Formula & Space group & System & Theory & Result & experiment \\
\hline
In$_2$Se$_5$ & I4/m & (101) face, Se termination above In, Se and Se, from the bulk band edges & HSE06 & surface electron affinity 4.09 eV & - \\
In2CrTeO8 & Cmmm & (010) surface, 3.4 Å film & r2SCAN & surface electron affinity 6.10 eV & - \\
LiTl$_2$TiCl$_6$ & - & (10$\bar{1}$0) surface slab, approximately 12 Å thick, indexed in the ordered unit cell, with F on the outermost Cl sites & HSE06 & electron affinity 2.85 eV & - \\
ZnCoPdO4 & Imma & (110) surface, ending in Zn over CoPdO4, from the bulk band edges & HSE06 & surface electron affinity 3.98 eV & - \\
chalcopyrite ZnGeAs$_2$ & - & (001) face, half a layer of As termination above ZnGe, from the bulk band edges & r2SCAN & surface electron affinity 4.49 eV & ZnGeAs2 (chalcopyrite, I-42d): surface electron affinity 4.2 eV \\
BaAgSbSe$_3$ & P2$_1$/m & (010) face, thickness t = 8.5 Å & HISS+SOC & surface electron affinity 3.06 eV & - \\
NiBaO2(111) slab & No. 63 & half a layer of Ba termination above O, from the bulk band edges & HSE06 & surface electron affinity 1.15 eV & - \\
AlBN$_2$ & P$\bar{4}$m2 & (100) face, thickness t = 7.0 Å & LAK & surface electron affinity 3.08 eV & - \\
CdBeS$_2$ & Pmc2$_1$ & (110) face, CdBeS termination above S, from the bulk band edges & HSE06 & surface electron affinity 3.07 eV & - \\
AgMn(PO$_4$)$_2$ & C2/m & (10$\bar{1}$) face, O termination above O and 2 O, from the bulk band edges & r2SCAN & surface electron affinity 7.61 eV & - \\
BaCa$_6$O(PO$_4$)$_4$ & R$\bar{3}$m & (01$\bar{1}$2) face, half a layer of BaO termination above 2 O, from the bulk band edges & HSE06 & surface electron affinity -0.33 eV & - \\
GaAl$_2$As$_3$ & P6$_3$mc & (10$\bar{1}$0) face, thickness t = 6.9 Å & r2SCAN & surface electron affinity 3.76 eV & - \\
RbVCl$_6$ & C2/m & (010) face, thickness t = 17.2 Å & r2SCAN & surface electron affinity 6.45 eV & - \\
Sr$_4$PdO$_6$ & R$\bar{3}$c & (10$\bar{1}$1) face, O termination above 2 Sr, from the bulk band edges & r2SCAN & surface electron affinity 1.36 eV & - \\
ZrSe$_3$ & - & atomically thin sheet, ε$_{biax}$ = +4.8% in plane & LDA & electron affinity 5.01 eV & - \\
CdIn$_2$GeAs$_4$ & I$\bar{4}$2m & (001) face, half a layer of In termination above 2 As, from the bulk band edges & HSE06 & surface electron affinity 4.28 eV & - \\
β-Ga2O3 & C2/m & (100) surface, ending in O over GaO, from the bulk band edges & HSE06 & surface electron affinity 3.89 eV & surface electron affinity 4 eV (single crystal, (100) face, photoemission spectroscopy) \\
SrCr2(P2O7)2 & P-1 & (-112) surface, ending in O over half a plane of O and O, from the bulk band edges & HSE06 & surface electron affinity 4.53 eV & - \\
CuBSeS & Cc & (221) surface, ending in Se over CuB2SeS, from the bulk band edges & r2SCAN & surface electron affinity 3.49 eV & - \\
SiSbTe3 & R-3, #148 & isolated sheet, 1 ML & HSE06+D3 & surface electron affinity 3.71 eV & - \\
Cu$_2$In$_2$Te$_3$S & C2 & (20$\bar{1}$) face, Te termination above In, Te and In, from the bulk band edges & r2SCAN+rVV10 & surface electron affinity 4.40 eV & - \\
GaAs & P4$_2$/mnm & (100) face, thickness t = 10.4 Å & PBEsol+D3(BJ) & surface electron affinity 4.17 eV & GaAs (F-43m): surface electron affinity 4 eV (single crystal, (100) face, photoemission yield spectroscopy) \\
BaTi$_6$O$_{13}$ & P$\bar{1}$ & (001) face, BaO termination above 3 O, from the bulk band edges & r2SCAN & surface electron affinity 3.57 eV & - \\
B$_2$S$_3$ & P2$_1$/c & (100) face, B termination above 2 S and B, from the bulk band edges & HSE06 & surface electron affinity 4.08 eV & - \\